Calculated properties

A two-dimensional crystal of Si3H (with Br for the outermost H) was studied in HSE06, where its calculated smallest direct gap equals 2.333 eV.
AlBN2 (space group P3m1) was studied in GW (G0W0@PBE), where its calculated smallest direct gap equals 6.665 eV.
Within r²SCAN, Al2AsSb (space group P-4m2) (at 2 GPa) is found to have a calculated smallest direct gap of 1.097 eV.
Within HSE06@PBE, LiTaO3 (space group P4/mbm) is found to have a calculated smallest direct gap of 4.554 eV. As measured, LiTaO3 (R3c) has a smallest direct gap of 4.9 eV (298 K).
B3 ZnO (-0.75% biaxial strain in the (001) plane) was studied in HSE06@PBE, where its calculated smallest direct gap equals 2.440 eV. Experimentally, unstrained ZnO (zinc blende, F-43m) has a band gap of 3.27 eV.
Within PBE, SrCaTiO4 (space group I4mm) (-3% biaxial strain in the (001) plane) is found to have a calculated smallest direct gap of 2.265 eV.
delafossite AgInO2 (space group R-3m) was studied in HSE06@PBE, where its calculated smallest direct gap equals 2.555 eV. As measured, it has a smallest direct gap of 3.0 eV (3-layer polytype, powder, diffuse reflectance).
B2NAs (space group P-4m2) (+3% uniaxial strain along [110], other dimensions held) was studied in HSE06, where its calculated smallest direct gap equals 0.679 eV.
Within HSE06@PBE, w-BN (space group P63mc) is found to have a calculated smallest direct gap of 9.991 eV. Experimentally, BN (hexagonal (h-BN), P63/mmc) has a smallest direct gap of 6.45 eV (film, doped, 300 K, photocurrent excitation spectroscopy).
Within rev-vdW-DF2, zinc-blende ZnSe (space group F-43m) is found to have a calculated smallest direct gap of 1.008 eV. In the lab, it shows a band gap of 2.67 eV (zincblende).
Within PBEsol0, AlN (+1.2% uniaxial strain along [1-100]) is found to have a calculated smallest direct gap of 6.123 eV. Experimentally, unstrained AlN (wurtzite, P63mc) has a band gap of 6.2 eV (298 K).
MgZn3O4 (space group P-43m) was studied in PBE, where its calculated smallest direct gap equals 1.272 eV. Experimentally, MgZn3O4 (alloy, P63mc) has a band gap of 3.83 eV (film, optical absorption).